Computed values

## AlMnCl6 (P1)
r²SCAN+rVV10 results
energy barrier for interlayer sliding: 1.04 meV/Å^2
energy barrier for interlayer sliding at the more resistant gap if two exist: 1.04 meV/Å^2

## CaMg on an a-HfO2 substrate
DFT (r2SCAN) results
remark: a learned potential made the glass
work function of the separated electrode: 2.841 eV

## Si (C2/m)
DFT (r2SCAN) results
energy above the ground-state hull: 99 meV atom⁻¹
cohesive energy of the solid: 4.57 eV per atom
density: 2.16 g/cm3
experiment: Si (Fd-3m): cohesive energy = 109 kcal/mol (298 K); Si (cubic, Fd-3m): density = 2300 kg/m³

## Pb7SSe4Te2 (I4mm)
HISS results
calculated largest gap near E_F: 0.883 eV
calculated HOMO-LUMO energy gap ΔE_HL: 0.883 eV

## MnY3S6 (Cmc21)
DFT (r2SCAN) results
K_0: 68 GPa

## amorphous Ti61La39 oxide
r²SCAN+rVV10 results
remark: a learned potential made the glass
density: 5.06 g/cm3

## non-crystalline (SiO2)0.525(B2O3)0.181(GeO2)0.225(Al2O3)0.069
r²SCAN with HSE06's shift results
remark: a learned potential made the glass
calculated Tauc band gap: 6.283 eV
refractive index at 633 nm: 1.513

## α-SnSe (Pnma), uniaxial [100] strain of +1.6%, laterally clamped
r²SCAN+rVV10 results
frequency of the lowest Γ-point optical mode (negative values denote imaginary frequencies): 30.30 cm⁻¹

## TiRb2P2 (Ibam), at a temperature of 600 K
r²SCAN+rVV10 results
κ_L along a: 0.57 W/mK
κ_ph ∥ b: 0.44 W/mK
phonon thermal conductivity parallel to c: 2.1 W/mK

## Au3Sm10As8O10 (I4/m)
DFT (r2SCAN) results
Sm 5d electron count per atom (filled states): 1.4
occupied Sm 5d band centre relative to E_F: -4.73 eV
Au 5d electron count per atom (filled states): 9.5
occupied Au 5d band centre relative to E_F: -5.53 eV
As 4s electron count per atom (filled states): 1.7
occupied As 4s band centre relative to E_F: -11.12 eV

## InLaSr (P3m1)
DFT (r2SCAN) results
DOS at E_F: 0.20 per eV per atom

## Ca4Mg4Fe3H22 (P-43m), holes
r²SCAN + spin-orbit coupling results
remark: The holes are so heavy that they may hop rather than move in bands, which the calculation assumes
maximum S²σ/τ at room temperature: 8.4 ×10¹⁰ W/(m K² s)
maximum S²σ/τ at 600 K: 10 ×10¹⁰ W/(m K² s)
maximum S²σ/τ at 900 K: 12 ×10¹⁰ W/(m K² s)

## LuPuO4 (P4/mmm)
DFT (r2SCAN) results
minimum Pu–O interatomic distance: 2.26 Å
minimum Lu–O interatomic distance: 2.30 Å

## FeLiSi2O6 (P21/c), at a temperature of 300 K
r²SCAN+U results
κ_L: 4.7 W/mK
k_L (no isotope scattering): 4.7 W/mK
lattice thermal conductivity κ_L for 100 nm grains: 3.8 W/mK
lattice thermal diffusivity: 1.8 mm²/s
constant-volume heat capacity: 2.63 MJ/(m³ K)
anharmonic linewidth/frequency (heat-capacity-weighted, %): 2.3

## SnAu2Rb2 (C2/c)
DFT (r2SCAN) results
ρλ along the worst axis: 68.2 ×10⁻¹⁶ Ω m²

## AlZn2Au4Sc (R-3m), neutral missing Sc atom, simulation box of 32 atoms
DFT (r2SCAN) results
electronic density of states near the Fermi level (within about 0.4 eV): 0.333 states/eV per atom

## V2RbCs3O7 (C2/m)
DFT (r2SCAN) results
energy above the ground-state hull: 7 meV atom⁻¹
cohesive energy of the solid: 4.93 eV per atom
density: 4.21 g/cm3

## LiScP2O7 (P21)
hybrid DFT (HSE06) results
calculated energy gap: 7.05 eV

## RuInCa2O6 (C2/m)
hybrid DFT (HSE06) results
calculated energy gap: 2.42 eV

## Al5Mn (P6322)
DFT (r2SCAN) results
EFG V_zz (Mn): 1.35 ×10²¹ V/m²
Mn-site field-gradient asymmetry parameter: 0.03
unsigned quadrupole coupling constant (QCC) of Mn: 10.7 MHz
frequency of the uppermost Mn NQR line: 3.22 MHz

## Ni2CoPt6Mg3 (C2/m)
DFT (PBEsol) results
frequency of the lowest Γ-point optical mode (negative values denote imaginary frequencies): 68.34 cm⁻¹

## film of cubic GaP(100) on tetragonal ZnGeP2(100), lattice match 3
r²SCAN+rVV10 results
remark: not checked against measurements
valence band lineup (GaP measured from ZnGeP2): -0.14 eV
conduction band lineup (GaP measured from ZnGeP2): 0.24 eV

## Ga3Sr3Ge2SbO14 (P321), hole-type charge carriers
HSE06 + spin-orbit coupling results
remark: The holes are so heavy that they may hop rather than move in bands, which the calculation assumes
absolute Seebeck coefficient S(T = 900 K) at doping level N = 1e+18 cm⁻³: 847 μV/K
absolute Seebeck coefficient S(T = 900 K) at doping level N = 1e+19 cm⁻³: 649 μV/K
absolute Seebeck coefficient S(T = 900 K) at doping level N = 1e+20 cm⁻³: 450 μV/K
absolute Seebeck coefficient S(T = 900 K) at doping level N = 1e+21 cm⁻³: 250 μV/K

## UCdPb2O8 (Pmmm)
DFT (r2SCAN) results
total magnetic moment per atom: 0.00 Bohr magnetons per atom

## KNa3WO5 (C2/m)
DFT (r2SCAN) results
K_0: 55 GPa

## C8H28Cl8N4O2Sn (P-1)
r²SCAN+rVV10 results
cell volume per atom: 10.1 Å³/atom

## In2ZnTe4 (I-4), r2SCAN+rVV10 optimized structure
G0W0@r²SCAN results
calculated energy gap: 1.96 eV
experiment: band gap = 1.4 eV (roughly, a direct gap, at an unstated temperature, by optical absorption)

## TiPO4F (C2/c)
DFT (r2SCAN) results
energy above the ground-state hull: 0.0 meV atom⁻¹
cohesive energy of the solid: 5.85 eV per atom
density: 3.21 g/cm3

## a-Co89B5P6
DFT (r2SCAN) results
remark: a learned potential made the glass; some cells are partly ordered
specific heat capacity in the harmonic approximation at 100 K: 0.235 J/g·K
specific heat capacity in the harmonic approximation at 150 K: 0.321 J/g·K
specific heat capacity in the harmonic approximation at 200 K: 0.368 J/g·K
specific heat capacity in the harmonic approximation at 250 K: 0.395 J/g·K
specific heat capacity in the harmonic approximation at room temperature: 0.411 J/g·K
specific heat capacity in the harmonic approximation at 400 K: 0.429 J/g·K

## Al2BaO4 (P6322)
DFT (r2SCAN) results
ion-clamped dielectric constant (r²SCAN): 2.86

## NbSTe (F-43m), using the PtSTe cell parameters
DFT (PBEsol) results
electronic density of states near the Fermi level (within about 0.4 eV): 0.677 states/eV per atom
elastic stiffness coefficient c11: 14.90 GPa
elastic stiffness coefficient c12: 48.61 GPa
elastic stiffness coefficient c44: -14.51 GPa

## CuPdNi14 (Amm2)
DFT (r2SCAN) results
EFG V_zz (Pd): -1.17 ×10²¹ V/m²
Pd-site field-gradient asymmetry parameter: 0.08
unsigned quadrupole coupling constant (QCC) of Pd: 18.6 MHz
frequency of the uppermost Pd NQR line: 5.58 MHz
EFG V_zz (Cu): -1.38 ×10²¹ V/m²
Cu-site field-gradient asymmetry parameter: 0.29